At the r2SCAN+U level, SrCaCo(PO4)2 (space group P-1, No. 2) shows a field gradient Vzz (Sr) of -6.48 ×10²¹ V/m², a field gradient's asymmetry (Sr) of 0.76, a quadrupole coupling size (Sr) of 47.8 MHz, a highest NQR line (Sr) of 7.57 MHz, a field gradient Vzz (Ca) of -2.39 ×10²¹ V/m² and a field gradient's asymmetry (Ca) of 0.76.

At the DFT-PBEsol level, Bi on the Au site (Bi_{Au}) in L12 AuCu3 (1/8 substitution) shows a density of states within about 0.4 eV of the Fermi level of 0.289 states/eV per atom.

At the DFT-r2SCAN level, SrPdIrAl5 (space group Imm2, No. 44) shows an elastic Debye temperature of 346.5 K.

At the DFT-r2SCAN level, LaMgCo2Ge2 (space group P4mm, No. 99) shows a log moment slope with log volume of 1.43 and a hydrostatic bulk modulus of 77.2 GPa.

According to r2SCAN+rVV10, Fr2Tl3Cl5 (space group C2/m) has an electrons per atom (filled shells, Tl 6s) of 1.9, a band centre from the valence band top (filled shells, Tl 6s) of -3.32 eV, an electrons per atom (filled shells, Tl 6p) of 0.8, an electrons per atom (filled shells, Cl 3p) of 5.6 and a band centre from the valence band top (filled shells, Cl 3p) of -1.66 eV.

According to DFT-r2SCAN, MnAgAuGa (space group P-4m2) has a quadrupole coupling size (Ga) of 7.57 MHz and a highest NQR line (Ga) of 3.79 MHz.

At the DFT-r2SCAN level, Fe2NiPt4Cu (space group P4mm, No. 99) shows a resistivity times mean free path along worst axis of 18.5 ×10⁻¹⁶ Ω m² and a spin polarisation of current of 49 %.

According to DFT-r2SCAN, Ba9Ga4 (space group I4/m, No. 87) has a volume of 41.5 Å³ per atom.

At the DFT-r2SCAN level, Pd6ZnAl (space group P4/mmm, No. 123) shows a quadrupole coupling size (Al) of 0.806 MHz and a highest NQR line (Al) of 0.242 MHz.

According to DFT-r2SCAN, Sc5CoSn3 (space group P63/mcm) has a density of 5.49 g/cm³, an energy above competing phases of 40 meV/atom, a cohesive energy of 4.48 eV/atom and a states at Fermi level of 0.48 per eV per atom.

At the DFT-HSE06 level, yttrium(III) selenide (space group P-3m1, No. 164) shows a volume of 26.8 Å³ per atom.

According to DFT-HSE06, Ca on the Hf site (Ca_{Hf}) in HfSiO4 glass (arithmetic mean over sites) (remark: this method missed its lab check; a learned potential made the glass) has a vertical level above valence band (charge -1 to -2) of 3.72 eV and a vertical level below conduction band (charge -1 to -2) of 2.22 eV.

At the DFT-r2SCAN level, tetragonal calcium tungstate (for T = 600 K) shows a median free path (heat carriers) of 4.2 nm, a median speed (heat carriers) of 2.3 km/s and a median lifetime (heat carriers) of 1.9 ps.

According to DFT-r2SCAN, Nb3As(001) surface (space group P4_2/n, No. 86) (top layer Nb (out of NbAs), then As (out of NbAs) and 2 Nb) has a tensile surface stress averaged over directions of 2.4 N/m.

At the a model fitted to full electron-phonon transport (PBEsol, on bands fitted to HSE06's) level, TbZnSbO (space group P4/nmm, No. 129) shows a peak power factor with electrons of 7.3 μW/(cm K²).

At the r2SCAN+rVV10 level, SrLa2YSe4 (space group P2/m) shows a reflectance (450 nm) of 6 %, a reflectance (550 nm) of 23 %, a reflectance (633 nm) of 29 % and a reflectance (650 nm) of 31 %.

At the DFT-r2SCAN level, orthorhombic lanthanum tantalate shows an elastic constant (C11) of 409 GPa, an elastic constant (C12) of 68.1 GPa, an elastic constant (C13) of 143 GPa, an elastic constant (C22) of 152 GPa, an elastic constant (C23) of 86.4 GPa and an elastic constant (C33) of 227 GPa.

At the DFT-PBEsol level, MgRuTe (space group F-43m, No. 216) (remark: doubtful) shows a resistivity at 300 K of 101.5 μΩ cm.

At the DFT-r2SCAN level, La6FeNiIn2 (space group I4mm) shows a density of 6.48 g/cm³.

At the PBEsol ΔSCF, scaled to measurement level, Li4Sr3Ge2N6 (space group Cm, No. 8) shows an estimated energy of Ce³⁺'s lowest 4f-5d absorption of 1.97 eV.

At the DFT-PBEsol level, NaAgPbCdCl6 (space group R3, No. 146) (remark: doubtful) shows a hole mass (harmonic mean over directions) of 4.576 m_e.

At the BEEF-vdW level, Ga5N2P2Sb(11-20) surface (space group R3m, No. 160) (slab thickness = 7.3 Å) shows a surface ionization energy of 4.73 eV.

According to DFT (LDA), Hf2As (space group P-62m, No. 189) (remark: doubtful: it includes the strain energy of another functional's geometry) has a formation energy of -0.79 eV per atom.

According to r2SCAN+rVV10 with HSE06 band edges, interstitial I in K3OI (space group Pm-3m) has a zero phonon line (electron capture at charge 0) of 1.53 eV, a relaxation energy (electron capture at charge 0) of 0.54 eV, a mean phonon energy (electron capture at charge 0) of 26 meV, a lower bound on the Huang Rhys factor (electron capture at charge 0) of 20.6, a classical barrier to nonradiative capture (electron capture at charge 0) of 0.45 eV and an emission peak if radiative (electron capture at charge 0) of 0.98 eV.

At the DD-RSH-CAM level, the O vacancy (V_{O}) in M-type terbium tantalate (8f (0.24, 0.47, 0.21)) (remark: 4f levels left out) shows a transition level above valence band (-1/-2) of 6.59 eV.

At the DFT-r2SCAN level, the (11-1) surface of SrCeI4 (space group C2/c) (ending in half a plane of I over I) shows a moment within spheres of topmost atoms (Ce) of 1.56 μB.

At the r2SCAN+rVV10 level, body-centered cubic Na(111)/cubic Co2MnSi(111) shows a work of separation of 1.68 J/m², a shortest distance across of 2.90 Å and a contact potential of -2.53 eV.

According to DFT-r2SCAN, La3YbCu2O8 (space group P4mm, No. 99) has a formation energy of -2.80 eV per atom.

According to DFT-r2SCAN, Ruddlesden–Popper NaNdTiO4 (space group P4/nmm, No. 129) has a volume of 12.9 Å³ per atom.

According to r2SCAN+rVV10, GdPoCl (space group P4/nmm, No. 129) has an energy above hull of 0.0 meV/atom, a cohesive energy of 4.62 eV/atom, a density of 8.27 g/cm³ and a formation energy with spin-orbit coupling of -1.871 eV/atom.

At the DFT-r2SCAN level, crystalline Ag3Mo/a-HfO2 (remark: a learned potential made the glass; this method failed its lab check) shows an effective work function of 4.190 eV.

At the DFT-HSE06 level, a Li-on-Nd antisite defect (Li_{Nd}) in LiTlNd2Mo4O16 (space group C2/c, No. 15) (remark: further charges may be stable; 4f levels left out) shows a transition level above valence band (-1/-2) of 0.78 eV and a transition level below conduction band (-1/-2) of 3.03 eV.